Simulation summary

At the DFT (r2SCAN) level, cubic MnRuRhGa in F-43m, cubic shows a reflectance trough wavelength of 440 nm and a reflectivity at the dip of 50 %.
According to DFT (r2SCAN), orthorhombic Y2FeIrAl4 in Amm2, orthorhombic has an unsigned on-site spin magnetic moment (Fe, w/ SOC) of 2.29 Bohr magnetons.
According to HSE06 + SOC, Cd4TeSe3 in R3m has a Seebeck tensor component Saa at 600 K without doping of -198 μV K⁻¹, a Seebeck tensor component Saa at 900 K without doping of -155 μV K⁻¹, an undoped thermopower at 600 K with ∇T along c of -630 μV K⁻¹ and an undoped thermopower at 900 K with ∇T along c of -462 μV K⁻¹.
According to hybrid DFT (HSE06), rhombohedral Cs2RaZn3F12 in R-3m, rhombohedral has a computed Eg (one spin channel) of 8.12 eV.
Measurements on unstrained MnO2 (P42/mnm) find a volume of 9.24 Å³/atom (diffraction). According to DFT (PBEsol), β-MnO2 in P42/mnm (+1.5% biaxial strain in the (001) plane) has a V/N of 9 Å³ per atom.
At the HSE06 + SOC level, the AlAs/InGaAs (12.5% In) heterojunction, strained to GaAs (001) shows a conduction-band edge of In0.125Ga0.875As above that of AlAs of -0.246 eV, a valence-band edge of AlAs above that of In0.125Ga0.875As of -0.636 eV, a computed band gap Eg of AlAs of 1.971 eV and a computed band gap Eg of In0.125Ga0.875As of 1.089 eV.
At the r2SCAN+U level, orthorhombic Gd211 in Pnma, orthorhombic shows a computed min. direct gap of 2.12 eV.
According to vdW-DF-C09, tetragonal ScAgSe2 in P-42_1m, tetragonal has a conduction-band effective mass of 0.93 m_0.
When HfRu (Pm-3m) is measured, the formation enthalpy is -184 kJ/mol (by calorimetry). At the rev-vdW-DF2 level, CsCl-type HfRu shows a formation energy per atom of -0.8 eV per atom.
According to DFT (r2SCAN), the Ca_Hf–Ba_Hf complex in monoclinic hafnium oxide has an association energy (Ba_Hf²⁻ + Ca_Hf²⁻ ⇌ (Ba_Hf-Ca_Hf)⁴⁻, positive means attraction) of -0.47 eV.
According to DFT (r2SCAN), Nb2BC in Cmcm has an ε2 at 3 eV excluding the intraband (Drude) term of 18 and an ε2 at 5 eV excluding the intraband (Drude) term of 12.
According to r2SCAN+rVV10 with HSE06 band edges, SrZrO3 (110) (Pm-3m) contacted by Ta2AlC (0001) (P6_3/mmc) (remark: this method failed a lab check: a barrier's change between two metals on one substrate) has a Schottky barrier to the conduction band of 0.404 eV and a Schottky barrier to the valence band of 4.44 eV.
According to DFT (r2SCAN), rhombohedral Rb3Tl3CdF8 in R-3m, rhombohedral has a computed min. direct gap of 4.21 eV and a computed Eg (with SOC) of 4.02 eV.
According to r2SCAN+SOC, orthorhombic Ti3Pb in Cmcm, orthorhombic has a formation energy per atom of -0.1 eV per atom.
At the r2SCAN+D3(BJ)-ATM level, tetragonal ordered Cd2Sn0.5Si0.5O4 in I-4, tetragonal shows a lowest ω_opt(Γ) (< 0 if imaginary) of 45.70 cm-1, a relative permittivity εr (electronic contribution, averaged over directions) of 3.841 and a direction-averaged n(0) of 1.960.
At the DFT (r2SCAN) level, orthorhombic Sc3Ni3Zn8 in Immm, orthorhombic shows a R(450 nm) of 53 %, a R(550 nm) of 61 %, a R(633 nm) of 66 % and a R(650 nm) of 67 %.
At the r2SCAN+rVV10 level, Al3Sc(111) on LaAlO3(10−10) (rhombohedral perovskite structure) (remark: this method failed a lab check: a work of adhesion's change between two substrates) shows a reversible work per unit area to separate the interface into two free surfaces of 1.04 J m⁻², an adhesion work (no more than twice the surface energy of the metal) of 1.04 J m⁻² and a contact angle of 108 degrees.
At the DFT (r2SCAN) level, Rb2SrAg2H6 in R-3m shows an ab-plane hole mass of 1.8 m_0 and a hole effective mass along c of 1.6 m_0.
At the r2SCAN+U level, LaCo3O6 in C2/m shows a bulk modulus of 163 GPa.
At the PET-MAD-S 1.6 (machine-learned potential) level, Ba4SSe3 in Pmmm shows a formation energy per atom of -2.4 eV per atom.
According to r2SCAN+rVV10, the (01-12) surface of Na4CaBi2 in R-3m has an E_surf of 0.4 J m⁻².
According to BEEF-vdW, tetragonal Ta2MoCo in P4/mmm, tetragonal has a lowest ω_opt(Γ) (< 0 if imaginary) of 87.70 cm-1.
According to PET-OMAD-S (machine-learned potential), trigonal Al3NPAs in P3m1, trigonal has a V/N of 18 Å³ per atom.
At the DFT (r2SCAN) level, monoclinic Rb2EuP2O7 in C2/c, monoclinic shows a V/N of 16 Å³ per atom.
At the DFT (r2SCAN) level, orthorhombic FeNi5 in Amm2, orthorhombic shows a principal component of the electric field gradient at the iron site of -2.36 ×10²¹ V/m² and a (Vxx − Vyy)/Vzz at the Fe site of 0.20.
According to r2SCAN+U shifted to the HSE06 gap, monoclinic SrVSiO5 in C2/c, monoclinic has a static refractive index n(0) of 2.01, a high-frequency dielectric constant ε∞ of 4.03, a 589 nm refractive index of 2.10, a birefringence in the long-wavelength limit of 0.322, a birefringence Δn at 589 nm of 0.415 and a photon energy hν at the 1 per micron onset of direct absorption of 2.60 eV.
According to DFT (r2SCAN), trigonal AgCdAlF6 in P-31c, trigonal has a ΔE_hull of 51 meV/atom, an E_coh per atom of 4.19 eV per atom and a density of 4.82 g/cc.
According to DFT (r2SCAN), the (010) surface of LaOs2B2 in Fddd (ending in B over LaOs2) has an E_surf of 2.1 J m⁻².
At the DFT (r2SCAN) level, the (11-1) facet of monoclinic RaPd3P2 in C2/m, monoclinic shows an E_surf of 0.7 J m⁻².
At the DFT (r2SCAN) level, Sc2Ni2Cu in P4/mbm shows a CIE 1976 lightness of 81, a redness (a*) of 1, a b* coordinate in CIELAB colour space of 3 and a CIELAB chroma of 3.
According to r2SCAN+U, cubic PbCrO3 in Pm-3m, cubic has a CIE 1976 lightness of 46, a redness (a*) of 0.00, a b* coordinate in CIELAB colour space of -15 and a CIELAB chroma of 15.
According to DFT (PBEsol), O substituting for N in Ti4C3N in Pm-3m (1 in 4) (remark: doubtful) has a ΔE_sub of -1.9 eV.